formula	space group	system	method	remark	result	observed
MgBe3Ge4P8	C2	-1.5% biaxial strain in the (001) plane	DFT (PBEsol)	-	harmonic average of the effective mass of holes over crystal directions 0.310 m_e; strain energy Es 4.858 meV/atom; half-trace of the in-plane stress tensor (compression negative) -2.774 GPa	-
monoclinic C10H15N3O5	No. 4	-	r2SCAN+rVV10	-	energy above the convex hull 196 meV/atom; crystal binding energy relative to isolated atoms 4.65 eV/atom; density ρ 1.56 g cm⁻³	-
hexagonal Ti5NiSb3	No. 193	dilute Al solute	r2SCAN meta-GGA	it replaces Ni; with a chemical potential of -0.71 eV for the replaced atom	heat of solution ΔH_sol from the pure element -0.86 eV	-
KGaO2	Pbca	-	r2SCAN meta-GGA	-	mean atomic volume 15 Å³ per atom	volume = 15.07 Å³/atom (diffraction)
orthorhombic Sr2HfS4	No. 55	electrons	r2SCAN + spin-orbit coupling	-	Seebeck coefficient at room temperature and a carrier concentration of 1e+18 cm⁻³ -492 uV/K; Seebeck coefficient at room temperature and a carrier concentration of 1e+19 cm⁻³ -297 uV/K; Seebeck coefficient at room temperature and a carrier concentration of 1e+20 cm⁻³ -131 uV/K; Seebeck coefficient at room temperature and a carrier concentration of 1e+21 cm⁻³ -46 uV/K	-
cubic Ti7AlN2	No. 225	-	MACE-MPA-0 (machine-learned potential)	-	ΔHf -0.9 eV/atom	-
monoclinic Y6As2TeSe3	No. 12	-	r2SCAN+rVV10	-	C44 82.6 GPa; C55 39.2 GPa; C66 34.6 GPa; C15 20.8 GPa; C25 -11.0 GPa; C35 -8.2 GPa	-
tetragonal Fe4Ir2GaSi	No. 115	-	r2SCAN meta-GGA	-	imaginary dielectric function ε2 (interband only) at 0.5 eV 33; imaginary dielectric function ε2 (interband only) at 0.75 eV 18; imaginary dielectric function ε2 (interband only) at 1 eV 19; imaginary dielectric function ε2 (interband only) at 1.25 eV 19; imaginary dielectric function ε2 (interband only) at 1.5 eV 20; imaginary dielectric function ε2 (interband only) at 2 eV 31	-
monoclinic Ta4W5Mo4	No. 12	-	r2SCAN meta-GGA	-	real part of the dielectric constant at a wavelength of 633 nm -2.3; imaginary part of the dielectric function at 633 nm 25	-
MgScB4	Pmmm	1 + 1 superlattice	LDA (VWN)	-	electronic density of states near the Fermi level (within about 0.4 eV) 0.207 states/eV per atom	-
trigonal PbGeSeO6	No. 149	uniaxial strain ∥ [0001]: +1.5%	DFT-LDA	-	theoretical minimum vertical band gap 2.020 eV	-
trigonal Y2H2IBr3	No. 156	-	HSE06 hybrid DFT	-	theoretical band gap 4.1 eV	-
rhombohedral Cu2Cr3TiS8	No. 166	-	r2SCAN meta-GGA	without LO-TO splitting	highest Γ-point phonon frequency 393 1/cm	-
monoclinic Ag2GeS3	No. 14	-	r2SCAN meta-GGA	-	theoretical minimum direct energy gap 1.53 eV	Ag2GeS3 (Cmc21): smallest direct gap = 2.13 eV (powder, UV-vis diffuse reflectance)
monoclinic SrPb2O2I2	No. 12	+1% biaxial strain parallel to (001)	r2SCAN+rVV10	-	longest I–X distance (X = first-shell neighbor) 3.244 Å; out-of-plane strain ε⊥ for the (001) orientation -0.926 %	-
rhombohedral BaNb2O3(PO4)2	No. 166	(0001) facet	r2SCAN meta-GGA	may be polar	E_surf 1.9 J m-2	-
CaAg2Au4Al	R-3m	-	r2SCAN meta-GGA	-	reflectivity (450 nm) 69 %; reflectivity (550 nm) 76 %; reflectivity (633 nm) 76 %; reflectivity (650 nm) 76 %	-
tetradymite-type Bi2Te2Se	-	-	r2SCAN and r2SCAN+rVV10	-	ε∞ 19.9; ionic contribution to the dielectric constant 40.5; refraction index 4.46; n_max − n_min 0.963; below-bandgap Fresnel reflectance 0.402; electronic polarizability volume 34.1 Å³ per formula unit	-
Na2H2P2O7	Fddd	-	r2SCAN meta-GGA	-	avg. Bader charge (Na) 0.90 e; avg. Bader charge (H) 0.67 e; avg. Bader charge (P) 3.87 e; avg. Bader charge (O) -1.56 e	-
tetragonal V4MoIr5	No. 123	-	r2SCAN meta-GGA	-	reflectivity (450 nm) 64 %; reflectivity (550 nm) 61 %; reflectivity (633 nm) 60 %; reflectivity (650 nm) 60 %	-
ZnNiGaO4	C2/c	-	r2SCAN+U shifted to the HSE06 gap	-	theoretical absorption threshold measured from the band-gap energy 0.31 eV; lowest photon energy with direct absorption coefficient α_dir ≥ 10 μm⁻¹ 2.35 eV; direct absorption coefficient at 589 nm 0.00 per μm; limiting efficiency of a 0.5-micrometre-thick solar cell based on the direct absorption spectrum 15.1 %	-
tetragonal Mg7ZnO8	No. 123	(111) facet	r2SCAN meta-GGA	-	E_surf 1.2 J m-2	-
orthorhombic CoPa2SnO8	No. 65	-	r2SCAN+U	-	cobalt electric field gradient (Vzz) 9.12 ×10²¹ V/m²; asymmetry parameter η of the Co EFG tensor 0.58; unsigned quadrupole coupling constant (QCC) of Co 92.7 MHz; highest nuclear quadrupole resonance frequency of cobalt 19.2 MHz; tin electric field gradient (Vzz) 6.27 ×10²¹ V/m²; asymmetry parameter η of the Sn EFG tensor 0.75	-
monoclinic Ag2As2O7	No. 12	-	r2SCAN meta-GGA	has imaginary modes; without LO-TO splitting	highest Γ-point phonon frequency 931 1/cm	-